Computed values

formula  symmetry  case  functional  remark  result  measured
chalcopyrite CaGeN2  -  -  r²SCAN  -  mean electron effective mass 0.35 electron masses  -
Li2HgSeI2  #36  -  r2SCAN+rVV10  without LO-TO splitting  highest zone-center phonon frequency 325 cm⁻¹  -
TiSn3O8  #21  neutral Ti on the Sn site (site 1 of 2), 36-atom supercell, elemental reference states  r²SCAN  doubtful: it includes the strain energy of another functional's geometry  formation energy -4.06 eV  -
FeGeO3(OH)  #6  -  r2SCAN+U  -  shear modulus 115 GPa; Young's modulus 284 GPa  -
Cr2VO5  #15  -  r2SCAN+U  -  largest atomic moment 2.36 μB; magnetisation 0.00 T; lead of parallel spins over the best other order -40 meV per magnetic atom  -
Mg2GaTe2I3  #156  -  HSE  -  calculated least direct gap 1.36 eV  -
tetragonal PbTiO3  -  under biaxial strain of -2.4% in the (001) plane  GGA-PBEsol  -  volume 13.1 Å³ per atom  unstrained PbTiO3 (P4mm): volume = 12.67 Å³/atom (158 K, diffraction)
cristobalite-type BPO4  #82  (001) in-plane biaxial strain of +1.5%, no out-of-plane cell relaxation  optB86b-vdW  -  calculated smallest direct gap 7.529 eV  -
Li2Te  #227  -  r²SCAN  -  formation energy -0.89 eV per atom  Li2Te (Fm-3m): formation enthalpy = -85 kcal/mol, or -1.23 eV/atom (298 K)
CsCl-type TlI  -  -  HSE  -  calculated band gap 2.21 eV  TlI (Cmcm): band gap = 2.8 eV
antifluorite Na2O  -  at a pressure of 5 GPa  mBJ  doubtful  hole mass (harmonic mean over directions) 8.751 m_e  -
La3Mn2Ga3O12  #146  -  r²SCAN  the magnetic order is undecided  largest atomic moment 4.24 μB; magnetisation 0.10 T; lead of parallel spins over the best other order -19 meV per magnetic atom  -
AlOF  #59  -  GGA-PBE  -  density 2.95 g/cm³; energy above competing phases 42 meV/atom; cohesive energy 5.75 eV/atom  -
VNiP  #216  -  GGA-PBEsol  -  formation energy -0.36 eV per atom  -
YAu  Pm-3m  on the lattice of ScAu  LDA  -  density of states within about 0.2 eV of the Fermi level 0.635 states/eV per atom; mean Fermi velocity 6.546 10⁵ m/s  -
orthorhombic Ni3(AsO4)2  -  -  r2SCAN+U  the magnetic order is undecided  largest atomic moment 1.71 μB; magnetisation 0.00 T; lead of parallel spins over the best other order -5 meV per magnetic atom  -
RbLiHfSe3  #63  -  r2SCAN+rVV10  -  hole mass in the heaviest direction 3.99 mₑ; holes' distance to the next band at their edge 0.18 eV; electrons' least distance to the next band, among the states near their edge 0.06 eV; holes' least distance to the next band, among the states near their edge 0.11 eV; distance from the electrons' edge to the other spin's 0.00 eV; distance from the holes' edge to the other spin's 0.00 eV  -
Co3Al3Si4  #229  -  r²SCAN  -  volume 13.0 Å³ per atom  -
fluorite-type PtSn2  -  -  LAK  -  volume 23.4 Å³ per atom  volume = 22.25 Å³/atom (diffraction)
hexagonal perovskite RbMgH3  #194  -  r2SCAN+rVV10  -  formation energy -0.36 eV per atom  -
rhombohedral NaN3  -  at a pressure of 6 GPa  HSE06@PBE  -  calculated smallest direct gap 5.574 eV  -
ordered Na0.75Li0.25Br  #221  -  PET-OMAD-S (machine-learned potential)  -  volume 24.7 Å³ per atom  -
CoTeO4  #109  -  HSE  -  largest atomic moment 2.60 μB; magnetisation 0.00 T; lead of parallel spins over the best other order -9 meV per magnetic atom  -
matlockite-type BiOI  -  isolated sheet, layer count 2  PET-MAD-S 1.6+D3(BJ) (machine-learned potential)  -  cleavage energy 0.28 J/m²  -